r2SCAN+rVV10 run on potassium dichloroargentate [Pmn2_1, No. 31] finished: formation energy = -1.45 eV per atom
PBEsol, harmonic run on CaAl [Cmcm, No. 63], element: Al finished: lowest optical phonon at Γ (negative if imaginary) by PBEsol = 143 cm⁻¹, highest phonon at Γ without the LO shift by PBEsol = 314 cm⁻¹, lowest phonon among the waves that double the cell (negative if imaginary) by PBEsol = -67 cm⁻¹, most imaginary phonon (negative, or 0 if there is none) by PBEsol = -68 cm⁻¹, top of the phonon spectrum by PBEsol = 314 cm⁻¹
r2SCAN+U run on MnVO3 [I4_1/amd, No. 141] finished: density = 3.45 g/cm³
PET-OMAD-S (machine-learned potential) run on chromatite (calcium chromate) finished: bulk modulus = 75 GPa; vs experimental value: bulk modulus 103.7 GPa (powder, energy-dispersive X-ray diffraction in a diamond anvil cell)